r2SCAN+rVV10 run on rhombohedral CsKI2 [R-3m, No. 166] finished: V/N = 49.3 Å^3/atom
PET-MAD (a learned potential that was trained on r2SCAN), at its own relaxed structure and not DFT's run on rock-salt ThC [Fm-3m] finished: V/N = 18.4 Å^3/atom
r2SCAN run on tetragonal Y5AgIn4 [P4/mmm, No. 123] finished: V/N = 25.9 Å^3/atom
rVV10 run on hexagonal Zr5Pb3 [P6_3/mcm, No. 193] finished: V/N = 24.3 Å^3/atom; vs expt.: volume 23.04 Å³/atom (diffraction)